{"formula": "Zr6AlP2", "sg": "P-62m", "xc": "r2SCAN", "CIE 1976 lightness": 80, "colour parameter a*": 3, "CIELAB yellow-blue coordinate b*": 13, "CIELAB chroma C*": 13}
{"formula": "Ti8CO4", "sg": "P-4m2, no. 115", "xc": "r2SCAN", "orbital-resolved DOS at EF for Ti 3d (eV⁻¹ per Ti atom)": 1.04, "orbital-resolved DOS at EF for C 2p (eV⁻¹ per C atom)": 0.15, "orbital-resolved DOS at EF for O 2p (eV⁻¹ per O atom)": 0.090}
{"formula": "Na2NiO3", "sg": "Fddd, no. 70", "xc": "r²SCAN+U", "ΔE_hull [meV/atom]": 30, "density [g/cm3]": 4.29}
{"formula": "NbWSe5", "sg": "P21/m, no. 11", "case": "+0.8% biaxial strain in the (100) plane", "xc": "PBEsol+DMFT", "highest long-lived on-site d-electron moment in the paramagnetic (PM) phase [μB]": 0.128, "max. d-shell μ_inst [μB]": 1.685, "quasi-particle mass in units of the bare band mass": 1.079}
{"formula": "Mo8P5", "sg": "Pm, no. 6", "xc": "r2SCAN", "TCR at room temperature [% per K]": 0.37, "electrical resistivity at 77 K [micro-ohm cm]": 14, "resistivity of a 8 nm nanowire along the most favorable of the three axes at room temperature [micro-ohm cm]": 52, "current-weighted electron mean free path at room temperature [nm]": 2.2, "transport relaxation time τtr (Drude model, 300 K) [fs]": 5.9, "Wiedemann–Franz electronic thermal conductivity at room temperature [W/m-K]": 7.6}
{"formula": "Ag2Cr2USe6", "sg": "C2/m, no. 12", "xc": "r2SCAN", "distance between the nearest chromium and selenium atoms [Å]": 2.56, "distance between the nearest silver and selenium atoms [Å]": 2.70, "distance between the nearest uranium and selenium atoms [Å]": 2.82}
{"formula": "hexagonal ZrB2(0001)/hexagonal GaN(0001)A", "xc": "r²SCAN+rVV10", "shortest nearest-neighbour distance across the interface [Å]": 2.07, "potential step due to the interface dipole [eV]": -1.09}
{"formula": "Tl2Mn3F8", "sg": "Cmmm", "xc": "r²SCAN+U", "density [g/cm3]": 6.19, "decomposition energy ΔEd (compound minus competing phases) [meV/atom]": 21}
{"formula": "MnO2", "sg": "I4/m", "xc": "r²SCAN+U", "√⟨u²⟩ per Cartesian component for Mn at 298 K [Å]": 0.057, "√⟨u²⟩ per Cartesian component for O at 298 K [Å]": 0.069}
{"formula": "CaSnSiS4", "sg": "P21/m, no. 11", "xc": "r²SCAN+rVV10", "average Ca Bader charge [e]": 1.55, "average Sn Bader charge [e]": 1.19, "average Si Bader charge [e]": 2.69, "average S Bader charge [e]": -1.36}
{"formula": "Cr3Tc2C4", "sg": "R3m, no. 160", "xc": "r2SCAN", "mean atomic volume [Å³/atom]": 9.2}
{"formula": "Ba2V1.5As0.5O7", "sg": "P-1, no. 2", "case": "randomly mixed alloy", "xc": "r2SCAN", "ΔEf [eV per atom]": -2.86}
{"formula": "LaY2InC", "sg": "P4/mmm, no. 123", "xc": "r2SCAN", "interband contribution to ε2 at 3 eV": 9.7, "interband contribution to ε2 at 5 eV": 7.4}
{"formula": "BiScSe3", "sg": "P21/m", "case": "(10-1) surface", "xc": "r²SCAN+rVV10", "E_surf [J m⁻²]": 0.38}
{"formula": "Bi0.5La0.5InO3/Y0.5Bi0.5Sc0.5In0.5O3 heterojunction (substrate: Bi0.5La0.5InO3(001))", "xc": "a dielectric-dependent hybrid with spin–orbit coupling", "VBO (Bi0.5La0.5InO3 − Y0.5Bi0.5Sc0.5In0.5O3) [eV]": 0.079, "computed Eg(La0.5Bi0.5InO3) [eV]": 3.988, "computed Eg(Y0.5Bi0.5Sc0.5In0.5O3) [eV]": 4.280}
{"formula": "InSnSb9", "sg": "R3m", "xc": "r²SCAN+rVV10", "middle principal plasma frequency normalised by the highest": 1, "solar absorption efficiency of a flat surface [%]": 22, "visible light transmission (VLT) at 10 nm film thickness [%]": 11, "plasmonic quality factor −ε1/ε2 at 633 nm": 0.71, "R(633 nm) [%]": 78, "polarization contrast in reflectance at 633 nm [points]": 6}
{"formula": "KCuCdTe2", "sg": "Pnma, no. 62", "xc": "HSE06", "computed E_gap [eV]": 1.23}
{"formula": "ordered Si0.5Sn0.25Ge0.25", "sg": "P-4m2, no. 115", "case": "3 + 3 superlattice", "xc": "PBEsol", "shear modulus (VRH average) [GPa]": 43.05, "aggregate Young's modulus Y (VRH) [GPa]": 107.0, "νH": 0.243, "Vickers hardness predicted by an empirical model [GPa]": 6.500, "polycrystalline longitudinal sound velocity [km/s]": 5.439, "S-wave velocity of the polycrystalline material [km/s]": 3.171}
{"formula": "Pt2Zn4GaAl", "sg": "P-6m2", "xc": "r2SCAN", "plasma frequency [eV]": 5.96, "√⟨v_F²⟩ [×10⁵ m/s]": 10.1, "ρλ [×10⁻¹⁶ Ω m²]": 14.5, "lowest free-carrier plasma energy [eV]": 4.15, "largest principal plasma frequency [eV]": 6.69, "resistivity scaling figure of merit ρλ for the best axis [×10⁻¹⁶ Ω m²]": 12.0}
{"formula": "Cs2Rb2HgBi2", "sg": "R-3m, no. 166", "case": "Sn_Bi, 1 in 8", "xc": "HSE06", "substitutional energy [eV]": 1.22}
{"formula": "ErMoO4F", "sg": "P21/c, no. 14", "case": "at 600 K", "xc": "r2SCAN", "phonon thermal conductivity along the a axis [W/m-K]": 1.6, "lattice thermal conductivity along [010] [W/m-K]": 1.4, "c-axis lattice thermal conductivity [W/m-K]": 1.7}
{"formula": "Y2Sn", "sg": "Pnma, no. 62", "xc": "r2SCAN", "EFG Vzz (Sn) [×10²¹ V/m²]": 10.6, "ηQ(Sn)": 0.53}
{"formula": "SrCu2O2", "sg": "I41/amd, no. 141", "case": "O_i, in the growth that favours it most", "xc": "r²SCAN with HSE06 band edges", "defect formation energy of the -1 charge state for EF at the valence band edge [eV]": 2.77, "defect formation energy of the -2 charge state for EF at the valence band edge [eV]": 5.38}
{"formula": "Na3AgO2", "sg": "Ibam", "case": "Ca on Na's site, site 4a at 0 0 0.25", "xc": "r²SCAN with HSE06 band edges", "remark": "further charges may be stable", "(+1/0) defect level above the top of the valence band [eV]": 2.08, "(+1/0) defect level below the bottom of the conduction band [eV]": 0.20}
{"formula": "MnGaAm3S7", "sg": "P63, no. 173", "xc": "r2SCAN", "orbital-resolved DOS at EF for Mn 3d (eV⁻¹ per Mn atom)": 0.16, "orbital-resolved DOS at EF for Ga 4s (eV⁻¹ per Ga atom)": 0.005, "orbital-resolved DOS at EF for Ga 4p (eV⁻¹ per Ga atom)": 0.011, "orbital-resolved DOS at EF for Am 6d (eV⁻¹ per Am atom)": 0.058, "orbital-resolved DOS at EF for Am 5f (eV⁻¹ per Am atom)": 1.36, "orbital-resolved DOS at EF for S 3p (eV⁻¹ per S atom)": 0.16}
{"formula": "Ti2Al0.75In0.25C", "sg": "P63/mmc, no. 194", "case": "randomly mixed alloy", "xc": "r2SCAN", "⟨dNN(Ti–Al)⟩ [Å]": 2.92, "⟨dNN(Ti–In)⟩ [Å]": 2.94, "⟨dNN(Al–Al)⟩ [Å]": 3.05, "⟨dNN(Al–In)⟩ [Å]": 3.10, "⟨dNN(In–In)⟩ [Å]": 3.14}
{"formula": "Hf2TiSiO8", "sg": "I-4m2, no. 119", "case": "at 9 GPa", "xc": "PBEsol", "remark": "without LO-TO splitting", "top zone-centre optical mode [cm⁻¹]": 1004}
{"formula": "Y12Cu6Sn", "sg": "Im-3, no. 204", "xc": "r2SCAN", "ΔEf [eV per atom]": -0.26}
{"formula": "Hf4IrPd", "sg": "P4/mcc, no. 124", "xc": "r2SCAN", "EFG Vzz (Pd) [×10²¹ V/m²]": -2.70, "ηQ(Pd)": 0.00}
{"formula": "NaAl5ON5H", "sg": "C2/m", "case": "(100) surface", "xc": "r2SCAN", "surface IP [eV]": 2.88}
{"formula": "rhombohedral graphite (carbon)", "xc": "GFN1-xTB (tight binding)", "mean atomic volume [Å³/atom]": 8.5, "lab value": "volume 8.74 Å³/atom (diffraction)"}
{"formula": "Rh(SO4)F", "sg": "P-1, no. 2", "xc": "r2SCAN", "EFG Vzz (S) [×10²¹ V/m²]": -1.00, "ηQ(S)": 0.74, "absolute value of eQV_zz/h at the sulfur nucleus [MHz]": 1.67, "highest NQR transition frequency for S [MHz]": 0.909, "EFG Vzz (F) [×10²¹ V/m²]": 18.4, "ηQ(F)": 0.75}